| compound | space group | system | theory | remark | result | experimental value |
|---|---|---|---|---|---|---|
| NiPtZn2 | Fm-3m | - | r2SCAN meta-GGA | - | permittivity at 633 nm (ε1) -1.5; permittivity at 633 nm (ε2) 13 | - |
| ScRh2Sb2 | No. 59 | - | r2SCAN meta-GGA | - | density 8.38 g/cm³ | - |
| LiTlCdO3 | No. 11 | - | r2SCAN meta-GGA | - | field gradient Vzz (Cd) -2.87 ×10²¹ V/m²; field gradient's asymmetry (Cd) 0.69 | - |
| Ag2CuAsO4 | P1 | - | HSE06 + SOC | - | undoped conductivity over relaxation time (600 K) 0.00028 ×10¹⁸ per Ω m s; undoped conductivity over relaxation time (900 K) 0.016 ×10¹⁸ per Ω m s | - |
| Hf2Sn4Nb2O13 | No. 5 | - | r2SCAN meta-GGA | - | formation energy -2.51 eV per atom | - |
| Th4GeSb3 | P2/c | (10-1) surface | r2SCAN meta-GGA | - | adsorption energy of whole N2 in r2SCAN -1.18 eV | - |
| 6H-SiC(0001) with a Hf5Ge3 overlayer | - | - | r2SCAN with HSE06 band edges | this method failed its lab check | electron barrier 0.73 eV; hole barrier 2.18 eV | - |
| bct triiron boride | - | - | r2SCAN meta-GGA | - | shear modulus 95 GPa; Young's modulus 246 GPa | Fe3B (amorphous): Young's modulus = 175.5 GPa (293 K) |
| Rb3Sc2PuS6 | No. 12 | - | r2SCAN+rVV10 | - | site moments (Pu) 4.69 μB | - |
| NiCoV4O12 | P1 | - | r2SCAN+U | - | gap slope with pressure -25.1 meV/GPa; computed gap slope with log volume 1.67 eV; computed least direct gap slope with log volume 1.49 eV; log moment slope with log volume -0.04; hydrostatic bulk modulus 66.7 GPa | - |
| Na2In2S3Te | C2 | on the lattice of Ag2In2S3Te | HSE06 hybrid DFT | - | electron effective mass 0.27 electron masses | - |
| Ti4Mo | No. 87 | - | HSE03 | - | volume 16.8 Å³ per atom | - |
| HfSiO4(101) deposited on Ba3P2O8(01-15) | - | - | r2SCAN+rVV10 | - | work of separation 1.69 J/m²; shortest distance across 2.07 Å; interface dipole -0.397 eV | - |
| BiInSe3 | Pnma | - | HSE06 hybrid DFT | - | computed least direct gap 1.93 eV; computed band gap with spin-orbit coupling 1.30 eV; computed least direct gap with spin-orbit coupling 1.51 eV | BiInSe3 (alloy, R-3m): band gap = 0.85 eV (film, optical) |
| melilite-type Er2Be2GeO7 | - | absolute temperature 600 K | r2SCAN meta-GGA | - | frequency below which heat is carried in 100 nm grains (50%) 59 cm-1; frequency below which heat is carried in 100 nm grains (90%) 413 cm-1 | - |
| BaPtAgSb2 | No. 129 | - | r2SCAN+rVV10 | - | electrons per atom (filled shells, Sb 5s) 1.7; band centre from the Fermi level (filled shells, Sb 5s) -9.51 eV; electrons per atom (filled shells, Sb 5p) 3.9; band centre from the Fermi level (filled shells, Sb 5p) -3.13 eV | - |
| Ba2AuAs | No. 225 | - | HSE06 + SOC | - | undoped Seebeck coefficient with scattering by density of states (600 K) -550 μV/K; undoped Seebeck coefficient with scattering by density of states (900 K) -386 μV/K | - |
| SrMg3Si2 | C2/m | - | r2SCAN meta-GGA | - | plasma frequency 2.49 eV; rms Fermi velocity 4.40 ×10⁵ m/s; resistivity times mean free path 37.5 ×10⁻¹⁶ Ω m²; lowest plasma frequency 1.22 eV; highest plasma frequency 2.96 eV; resistivity times mean free path along best axis 27.8 ×10⁻¹⁶ Ω m² | - |
| CaY2BiO6 | No. 146 | - | r2SCAN meta-GGA | - | shear modulus 53.3 GPa; Young's modulus 139 GPa; Poisson ratio 0.31; density 5.84 g/cm³; hydrostatic bulk modulus 117 GPa; universal anisotropy index 0.19 | - |
| Cd4SeS3 | No. 160 | In atom occupying a Cd lattice site, 3a site (0, 0, 0), most favorable growth conditions for the defect | r2SCAN+rVV10 with HSE06 band edges | - | formation energy with Fermi level at valence band top (charge +1) -1.38 eV; formation energy with Fermi level at valence band top (charge 0) 0.31 eV | - |
| HfZrTiS6 | Cm | +2.4% uniaxial strain along [010], other dimensions held | r2SCAN+D3(BJ) | - | lowest optical phonon at the zone centre (negative if imaginary) -32.11 cm⁻¹ | - |
| SbTeBr | No. 156 | free-standing 2D crystal, 2 monolayers | rVV10 | - | cleavage energy 0.44 J/m² | - |
| Sr2Ag3 | No. 63 | - | r2SCAN meta-GGA | - | unscreened plasma energy of free electrons 4.21 eV; least unscreened plasma energy over polarisations 3.61 eV; lowest plasmon 4.32 eV; width of clear window above plasmon 0.00 eV; plasmonic quality −ε1/ε2 at 633 nm 0.73; sunlight absorbed by an opaque piece 34 % | - |
| ZnRhF5 | No. 15 | H at an interstitial site | DD-RSH-CAM | - | transition level above valence band (+1/0) 4.34 eV; transition level below conduction band (+1/0) 2.30 eV; transition level above valence band (0/-1) 5.64 eV; transition level below conduction band (0/-1) 1.00 eV | - |
| CuZn3Al12 | No. 123 | - | r2SCAN meta-GGA | - | interband ε2 (0.5 eV) 92; interband ε2 (0.75 eV) 49; interband ε2 (1 eV) 27; interband ε2 (1.25 eV) 16; interband ε2 (1.5 eV) 15; interband ε2 (2 eV) 36 | - |
| BiTeO4 | No. 9 | - | r2SCAN meta-GGA | - | volume 14.0 Å³ per atom | - |
| CdGa4Sb4Se | No. 8 | - | HSE06 hybrid DFT | - | computed least direct gap 0.77 eV | - |
| LaTi0.25Cr0.75O3 | No. 62 | random solid solution | r2SCAN+U | - | volume 12.0 Å³ per atom | - |
| VMoRh6 | P4/mmm | - | r2SCAN meta-GGA | - | mean Bader charge (V) 1.29 e; mean Bader charge (Mo) 1.04 e; mean Bader charge (Rh) -0.39 e | - |
| LaRh6Si3Sb | P-6m2 | - | HSE06 hybrid DFT | - | computed band gap 0.00 eV | - |
| MgCdAs4 | No. 22 | periodic 1/1 multilayer | DFT (PBEsol) | doubtful | static dielectric constant 17.2 | - |
| CdTiTeO6 | No. 149 | - | mTASK | doubtful | hole mass (harmonic mean over directions) 1.620 m_e | - |